Computed values

r2SCAN run on monoclinic La6YAg2 in C2/m, no. 12 finished: energy above hull = 7 meV/atom, cohesive energy = 3.84 eV/atom, density = 6.42 g/cm³
HISS run on monoclinic CdInGaSe2Te2 in C2, no. 5, at 3 GPa finished: calculated smallest direct gap = 2.205 eV
r2SCAN+U run on tetragonal TlFeBr2F in P4/mmm, no. 123 finished: magnetic moment = 0.0 μB per atom
r2SCAN+rVV10 with HSE06 band edges run on triclinic SbPS4 in P-1, no. 2, H interstitial defect finished: transition level above valence band (+1/-1) = 1.59 eV, transition level below conduction band (+1/-1) = 1.16 eV
r2SCAN run on tetragonal Cr2CoIr in P4/mmm, no. 123 finished: nearest neighbours (Co–Ir) = 2.59 Å, nearest neighbours (Cr–Cr) = 2.59 Å
HSE06 run on Sn0.75Ge0.25S in Pnma, no. 62, random solid solution finished: calculated band gap with spin-orbit coupling = 1.30 eV, calculated least direct gap = 1.67 eV, calculated gap bowing = 0.22 eV; vs lab value: Ge0.25Sn0.75S (Pnma): band gap = 1.27 eV (nanostructure, diffuse reflectance), smallest direct gap = 1.31 eV (nanostructure, diffuse reflectance)
r2SCAN run on orthorhombic Ni3Sn2(1 0 1) surface, NiSn-terminated, with 2 Ni beneath finished: tensile surface stress averaged over directions = 2.0 N/m
PET-OMAD-S (machine-learned potential) run on In4PN2Sb in P-4m2 finished: elastic constant C44 = 29.29 GPa, Poisson's ratio (Hill average) = 0.356, Vickers hardness (empirical estimate) = 3.755 GPa, longitudinal speed of sound in a polycrystal = 4.272 km/s, transverse speed of sound in a polycrystal = 2.019 km/s, elastic Debye temperature = 242.2 K
rev-vdW-DF2 run on rhombohedral InGe6Te8 in R-3, no. 148, free-standing 2D crystal, 1 layer finished: cleavage energy = 0.4 J/m²
r2SCAN run on hexagonal Co3Ni3Cu in P63/m, no. 176 finished: electrons per atom (filled shells, Co 3d) = 7.7, band centre from the Fermi level (filled shells, Co 3d) = -3.00 eV, electrons per atom (filled shells, Ni 3d) = 8.8, band centre from the Fermi level (filled shells, Ni 3d) = -2.42 eV, electrons per atom (filled shells, Cu 3d) = 9.7, band centre from the Fermi level (filled shells, Cu 3d) = -3.56 eV
r2SCAN+SOC run on tetragonal Na6PoO5 in I4mm, no. 107 finished: valence spin splitting = 0.00 meV, conduction spin splitting = 120 meV
r2SCAN run on rhombohedral Sc4Ir3Zn(01-12) surface in R-3m, no. 166, terminated by a half layer of IrZn, with 2 Sc beneath finished: work function = 3.5 eV
B3LYP run on beta-Al2TiO5 finished: calculated band gap = 5.0 eV
r2SCAN run on monoclinic La3Pd2Zn4 in C2/m, no. 12 finished: wavelength (dip in reflectance) = 410 nm, reflectance (dip in reflectance) = 40 %
r2SCAN run on CrCo2Zn in P4/mmm finished: bulk modulus = 142 GPa
r2SCAN run on rhombohedral MgCo2Sn4 in R-3m, no. 166 finished: states at Fermi level with spin-orbit coupling = 0.49 per eV per atom
HSE06 run on wurtzite GaN in P63mc, O on N's site next to S on N's site finished: metastable transition level above valence band (+1/0) = 2.92 eV, metastable transition level below conduction band (+1/0) = 0.28 eV
r2SCAN run on monoclinic Mg4Zn7 in C2/m, no. 12 finished: nearest neighbours (Zn–Zn) = 2.47 Å, nearest neighbours (Mg–Mg) = 2.78 Å, nearest neighbours (Mg–Zn) = 2.83 Å
r2SCAN+rVV10 with HSE06 band edges run on SrCa2P2 in P-3m1, Sr on Ca's site, in the growth that favours it most finished: formation energy with Fermi level in mid gap = 0.14 eV
HSE06 run on tetragonal LaPtAs in I41md, no. 109 finished: volume = 23 Å³ per atom
r2SCAN run on tetragonal Y3Mg4 in I4/mmm, no. 139 finished: width of hyperbolic range = 0.00 eV, mean interband ε2 from 800 to 2500 nm = 33
r2SCAN+U run on monoclinic CaBiMnO5 in P21/c, no. 14 finished: effective density of valence states at 300 K = 1.6e+20 per cm³, distance to the next valence band of its spin = 0.01 eV, distance to the valence top of the other spin = 1.02 eV
r2SCAN run on La6IrO12 in R-3 finished: calculated band gap = 1.1 eV
Meep, on r2SCAN run on monoclinic Hf6CN5 in C2/m, no. 12 finished: wire-grid extinction ratio at 248 nm = 19.1 dB, wire-grid transmittance at 248 nm = 55 %
r2SCAN+rVV10 shifted to the HSE06 gap run on tetragonal NaMgSb in P4/nmm, no. 129 finished: calculated onset above band gap = 0.47 eV, onset of direct absorption at 10 per μm = 2.80 eV, direct absorption at 589 nm = 1.3 per μm, efficiency of an ideal solar cell 0.5 μm thick by direct absorption = 17.5 %
r2SCAN run on NbPd8 in I4/mmm finished: plasma frequency = 4.71 eV, rms Fermi velocity = 4.50 ×10⁵ m/s, resistivity times mean free path = 11.8 ×10⁻¹⁶ Ω m², lowest plasma frequency = 4.36 eV, highest plasma frequency = 4.87 eV, resistivity times mean free path along best axis = 11.4 ×10⁻¹⁶ Ω m²
HISS run on orthorhombic Cs2P2SO5 in Imm2, no. 44, +1% biaxial strain in the (001) plane finished: calculated band gap = 6.3 eV
r2SCAN run on rhombohedral Sr2Pd3Sn in R-3m, no. 166 finished: colour CIELAB (L*) = 80, colour CIELAB (a*) = 0.00, colour CIELAB (b*) = 11, colour CIELAB (C*) = 11
LDA run on tetragonal TaRhAu in I4mm, no. 107, -3.6% biaxial strain in the (001) plane finished: reflectance at 589 nm = 46.87 %, refractive index at 589 nm = 4.758, extinction coefficient at 589 nm = 1.633, refractive index at 193 nm = 1.740, extinction coefficient at 193 nm = 2.475
r2SCAN+rVV10 run on orthorhombic K2ZnTe2 in Ibam, no. 72 finished: electron density of states mass = 1.1 m_e, effective density of conduction states at 300 K = 3e+19 per cm³, distance to the next conduction band = 1.00 eV, hole mass = 1.9 m_e, hole density of states mass = 2.5 m_e, effective density of valence states at 300 K = 9.9e+19 per cm³
r2SCAN+U shifted to the HSE06 gap run on CaLaCrWO6 in Pc finished: calculated onset above band gap = 0.26 eV, onset of direct absorption at 10 per μm = 1.75 eV, direct absorption at 589 nm = 1.2 per μm, efficiency of an ideal solar cell 0.5 μm thick by direct absorption = 20.5 %
DD-PBE0 run on C5FeO5 in C2/c, at 1.5 GPa finished: calculated smallest direct gap = 6.540 eV